Simulation summary

[DFT-r2SCAN] Ca2BiHfO6 (space group R3, No. 146): stiffness coefficient c11 = 243 GPa, stiffness coefficient c12 = 114 GPa, stiffness coefficient c13 = 89.3 GPa, stiffness coefficient c33 = 162 GPa, stiffness coefficient c44 = 64.2 GPa, stiffness coefficient c14 = 0.7 GPa
[r²SCAN+rVV10 shifted to the HSE06 gap] SrScInCl6 (space group P-31c, No. 163): n_∞ = 1.82, high-frequency dielectric constant = 3.30, RI at 589 nm = 1.87, long-wavelength birefringence = 0.017, birefringence at a wavelength of 589 nm = 0.016, V_d = 19
[DFT-r2SCAN] InGaN2 (space group Pmc21), (110) surface, ending in InGaN2 over InGaN2, from the bulk band edges: surface ionization potential (IP) = 5.39 eV
[DFT-r2SCAN] Y3Mg3AuZn2 (space group P-62m, No. 189): main component V_zz of the EFG tensor at Y = -2.93 ×10²¹ V/m², (V_xx − V_yy)/V_zz at the Y site = 0.98, main component V_zz of the EFG tensor at Mg = -0.16 ×10²¹ V/m², (V_xx − V_yy)/V_zz at the Mg site = 0.93, absolute value of the nuclear quadrupole coupling constant of magnesium = 0.756 MHz, highest NQR transition frequency for Mg = 0.202 MHz
[r²SCAN and r²SCAN+rVV10] La4N2S3 (space group C2/m): high-frequency dielectric constant = 5.96, phonon contribution to the static permittivity = 11.7, refractive index = 2.44, double refraction = 0.057, reflectivity below the band gap = 0.175, electronic contribution to the polarizability = 33.3 Å³ per formula unit
[DFT-HSE06] gurimite (barium orthovanadate), substitutional F on the O site, 6c (0, 0, 0.33): (+1/0) level relative to the valence band maximum = 3.59 eV, (+1/0) level's depth below the conduction band minimum = 1.80 eV
[r²SCAN+rVV10] Na2Ag2TiS4 (space group I-42m): absolute value of the nuclear quadrupole coupling constant of sulfur = 7.17 MHz, highest NQR transition frequency for S = 3.74 MHz
[r²SCAN+U shifted to the HSE06 gap] Mg3ZnV8O16 (space group C2): refractive index at 589 nm for light polarized along c = 2.15, refractive index n_a at 589 nm = 2.16, b-axis refractive index at 589 nm = 2.31
[DFT-r2SCAN] NpB12H12 (space group P1, No. 1): separation of the two highest valence bands in the VBM spin channel = 0.02 eV
[DFT-r2SCAN] lithium cuprate (space group Immm, No. 71), T = 600 K: median heat-carrier MFP = 14 nm, κ-weighted median phonon speed = 3.7 km s⁻¹, median lifetime of the phonons responsible for heat conduction = 3.4 ps
[Boltzmann equation in r²SCAN+rVV10] PtS2 (space group P-3m1) (remark: relaxed again to a c axis 8% longer than its try's): ratio of coherence conductivity κ_c to total lattice thermal conductivity κ_L at 300 K (BTE with the r2SCAN functional) = 0.09 %, κ_L,max/κ_L,min at 300 K (r2SCAN, BTE) = 30.34, lowest directional κ_L at 300 K (r2SCAN, phonon BTE) = 4.18 W/mK, mean relative phonon linewidth at 300 K (BTE, r2SCAN) = 0.27 %, lattice thermal conductivity (κ_xx + κ_yy + κ_zz)/3 at 300 K (r2SCAN, BTE) = 85.91 W/mK [experiment: PtS2 (P-3m1): thermal conductivity 85.6 W/(m K) (film, 4 nm, in the basal plane, 295 K, optothermal Raman)]
[r²SCAN+SOC] squaric acid (C4H2O4): band gap E_g including spin-orbit coupling (r2SCAN) = 3.07 eV
[MACE-MPA-0 (machine-learned potential)] Zr12Cu3Ni (space group I4/mmm, No. 139): single-crystal elastic constant C44 = 50.23 GPa, Hill-averaged Poisson ratio = 0.345, v_L (polycrystal) = 4.652 km s⁻¹, transverse acoustic velocity v_T in polycrystalline form = 2.264 km s⁻¹, Debye characteristic temperature from elastic data = 277.9 K
[r²SCAN+SOC] SrMg(SO4)2 (space group R-3), holes (remark: The holes are so heavy that they may hop rather than move in bands, which the calculation assumes): absolute Seebeck coefficient S(T = 300 K) at doping level N = 1e+18 cm⁻³ = 802 uV/K, absolute Seebeck coefficient S(T = 300 K) at doping level N = 1e+19 cm⁻³ = 604 uV/K, absolute Seebeck coefficient S(T = 300 K) at doping level N = 1e+20 cm⁻³ = 407 uV/K, absolute Seebeck coefficient S(T = 300 K) at doping level N = 1e+21 cm⁻³ = 221 uV/K
[DFT-r2SCAN] Sr2BiTaO6 (space group R-3): formation energy from the elements = -2.75 eV/atom
[DFT-PBEsol] ScIn3S6 (space group R-3, No. 148): calculated E_g = 1.16 eV
[r²SCAN+SOC] Fe3Se4S2 (space group Pm, No. 6): SOC-induced valence-band spin splitting = 2 meV, SOC-induced conduction-band spin splitting = 0.00 meV
[vdW-DF-cx] RbNaCdTe2 (space group I-4m2): calculated E_g = 1.01 eV
[DFT-HSE06] MgTaIrZn (space group F-43m, No. 216) (remark: doubtful: it includes the strain energy of another functional's geometry): formation energy from the elements = -0.40 eV/atom
[DFT-r2SCAN] Mg3Ir2P2 (space group Cmcm, No. 63): ⟨ε_2^inter⟩ (800–2500 nm) = 29
[DFT-r2SCAN] SrPd9As2 (space group I41/amd, No. 141): product of resistivity and electron mean free path along the least favourable axis = 34.2 ×10⁻¹⁶ Ω m²
[DFT-PBEsol] (010)-oriented Cs2In2As2O surface (space group C2/m, No. 12), 4.3-Å-thick slab: specific surface energy = 0.42 J m⁻²
[DFT-HSE06] CaZrAsPO8 (space group Cm, No. 8): alloy formation enthalpy from the C2/m parent compounds CaZrP2O8 and CaZrAs2O8 = 5.305 meV atom⁻¹
[r²SCAN+rVV10] C12H9Cl2N3O4 (space group P-1): nearest-neighbour bond length d(H–N) = 1.02 Å, nearest-neighbour bond length d(C–H) = 1.08 Å, nearest-neighbour bond length d(H–O) = 1.08 Å, nearest-neighbour bond length d(C–O) = 1.23 Å, nearest-neighbour bond length d(C–N) = 1.32 Å, C–C nearest-neighbor distance = 1.37 Å